| Element | Ionization energy (eV) |
|---|---|
| Lu | 5.43 |
| La | 5.58 |